Calculated properties

## rhombohedral CeNF (R-3m, No. 166)
DFT-HSE06 results
calculated minimum direct band gap: 2.19 eV

## layered LiCoO2, -0.75% biaxial strain in the (0001) plane
PET-OMAD-S (machine-learned potential) results
min. optical phonon freq. at Γ (imag. as negative): 253.6 cm⁻¹
lattice thermal conductivity at room temperature, averaged over x, y and z: 30.91 W/m·K
lattice thermal conductivity κ⊥ (normal to c) at room temperature: 42.30 W/m·K
lattice contribution to the c-axis thermal conductivity at room temperature: 8.132 W/m·K
κl,avg (300 K, no isotope scattering): 31.58 W/m·K
measured: unstrained LiCoO2 (R-3m): thermal conductivity = 4 W/(m K) (polycrystal, 280 K, steady-state)

## tetragonal Li2CuTaSe4 (P-42m, No. 111), temperature: 600, doping: 20
a relaxation time of 10 fs in r2SCAN with spin-orbit coupling results
maximum n-type power factor at 600 K (τ = 10 fs): 19.3 μW/(cm K²)
maximum p-type power factor at 600 K (τ = 10 fs): 22.0 μW/(cm K²)

## tetragonal WIr2Ag (P4/mmm, No. 123)
PET-MAD-S 1.6 (machine-learned potential) results
min. optical phonon freq. at Γ (imag. as negative): 93.55 cm⁻¹

## rhombohedral BeGa4As4Te (R3m, No. 160)
DFT-HSE06 results
calculated energy gap: 1.26 eV

## cubic Au2Bi (Fd-3m, No. 227), at 6 GPa
DFT-PBEsol results
Poisson's ratio νH in the Hill approximation: 0.390
aggregate compressional wave velocity VP: 3.488 km/s
shear sound speed (polycrystalline): 1.483 km/s
θD from elastic constants: 183.9 K
measured: Au2Bi (cubic Laves phase, Fd-3m) at ambient pressure: Debye temperature = 153 K (single crystal, calorimetric, low-temperature heat capacity)

## orthorhombic Co2P
DFT-r2SCAN results
crystal density: 7.76 g/cm3
measured: density = 7.55 g/cm³ (X-ray)

## cubic U3SiN (Pm-3m, No. 221)
DFT-r2SCAN results
magnetic moment per atom: 0.00 μB per atom

## tetragonal ThIrBeSi2 (I4mm, No. 107)
r2SCAN+rVV10 results
magnetic moment per atom: 0.00 μB per atom

## SrZnGeH2 (P3m1)
DFT-r2SCAN results
crystal density: 4.93 g/cm3
cohesive energy: 2.83 eV/atom

## rhombohedral La2H5 (R-3m, No. 166)
r2SCAN+rVV10, from the Fermi surface results
mean plasma frequency: 2.15 eV

## Cs2BeMn2Te4 (Ibam)
r2SCAN+rVV10 results
atomic volume: 33.0 Å3/atom

## tetragonal K4SeS (P4/mmm, No. 123), gap: G0W0, wavelength: 589, thickness: 500
r2SCAN with independent particles and G0W0's gap, at 589 nm results
index of refraction at λ = 589 nm (if hν is below the direct bandgap): 1.74
birefringence Δn at 589 nm for a photon energy below the direct gap: 0.001

## tetragonal KSiF5 (P42nm, No. 102)
DFT-PBE results
calculated energy gap: 6.51 eV

## LaTiAsO (P4/nmm)
DFT-r2SCAN results
magnetic moment per atom: 0.00 μB per atom

## cubic BaF2 (Fm-3m, No. 225)
GW (G0W0 from PBE) results
calculated minimum vertical band gap: 9.840 eV
measured: smallest direct gap = 11.0 eV (far-UV reflectance)

## zinc-blende BeSe (F-43m, No. 216), +1.5% uniaxial strain along [111]
DFT-PBEsol results
atomic volume: 17.1 Å3/atom

## orthorhombic Y2MgRu2 (Immm, No. 71)
DFT-r2SCAN results
width of the hyperbolic energy window: 0.00 eV
CIE 1976 a,b chroma: 5
L* value: 77
colour coordinate a*: 4
CIELAB b*: -2
minimum plasma frequency over polarization directions: 2.90 eV

## monoclinic TiSnS4 (C2/m, No. 12), two-dimensional crystal, 1 layer
optB88-vdW results
cleavage energy: 0.39 J/m²

## monoclinic LiAsTe2 (Cc, No. 9)
DFT-r2SCAN results
crystal density: 5.02 g/cm3
energy relative to competing phases: 24 meV atom⁻¹
cohesive energy: 2.67 eV/atom

## cubic Ba2BiScO6 (Fm-3m, No. 225)
DFT-r2SCAN results
crystal density: 7.04 g/cm3
energy relative to competing phases: -97 meV atom⁻¹
cohesive energy: 5.40 eV/atom

## alpha′-Ca(BH4)2
DFT-HSE06 results
calculated energy gap: 6.62 eV

## tetragonal RhO2 (P42/mnm, No. 136), -4.5% biaxial strain in the (110) plane
DFT-PBEsol results
a: 4.430 Å
c-axis lattice parameter: 2.940 Å
crystal density: 7.784 g/cm3
mean NN distance: 1.884 Å
minimum first-shell distance around Rh: 1.839 Å
maximum first-shell bond length around rhodium: 1.963 Å
measured: unstrained RhO2 (rutile, P42/mnm): a = 4.489, c = 3.09 Å; unstrained RhO2 (tetragonal, P42/mnm): density = 7.2 g/cm³ (298 K)

## rock-salt CaTe (Fm-3m, No. 225), at 1.5 GPa
DFT (LDA) results
electron band mass: 0.29 m₀